First-principles data

r²SCAN gives Li₂Tl₂IrO₆ [C2/m] a total magnetic moment per atom of 0.1 μB/atom. HSE06 predicts that RbCrVO3F3 [P21/m] (remark: the magnetic order is undecided) has a total magnetic moment per atom of 0.3 μB/atom. PBEsol gives CoPt₃ [I4/mmm] a total magnetic moment per atom of 0.7 μB/atom. Experimentally, Co0.25Pt0.75 (Pm-3m) has a saturation moment per atom of 0.61 μB. r²SCAN gives BaCa₃Mg₂ [P4/mmm] a total magnetic moment per atom of 0.0 μB/atom. r²SCAN+U+rVV10 gives Rb₂CoCl₄ [Pnma] a total magnetic moment per atom of 0.2 μB/atom. HSE12s predicts that YIr₂O₆ [P3̄1m] (remark: not the ground state) has a total magnetic moment per atom of 0.3 μB/atom. r²SCANh gives NaBi₃O₆ [R3] a total magnetic moment per atom of 0.0 μB/atom. revPBE+D3 predicts that L12 FePt₃ [Pm3̄m] (remark: in its own antiferromagnetic order) has a total magnetic moment per atom of 0.0 μB/atom. Measurements on FePt3 (disordered fcc, Fm-3m) find a saturation moment per atom of 1 μB (disordered by cold working, low temperature).